Ga17Ru6Sc6 (Fm-3m) was studied in DFT (r2SCAN), where its modulus of elasticity in shear equals 67 GPa and its Young's modulus E equals 167 GPa.

Be3Se2S (C2/m) was studied in HSE06+D3, where its density equals 3.419 g/cc, its mean nearest-neighbor separation equals 2.125 Å, its unit cell dimension a equals 6.163 Å, its b-axis length equals 10.67 Å, its lattice parameter c equals 6.410 Å and its conventional unit cell angle β equals 90.68 degrees.

Measurements on Pb3O4 (P42/mbc) find a band gap of 2.1 eV (diffuse reflectance spectroscopy). Within DFT (LDA), Pb3O4 (P21/c) is found to have a calculated bandgap of 2.2 eV.

In the lab, LaSF (P4/nmm) shows a volume of 18.96 Å³/atom (diffraction). Within DFT (r2SCAN), PbFCl-type LaSF is found to have a mean atomic volume of 19 Å^3/atom.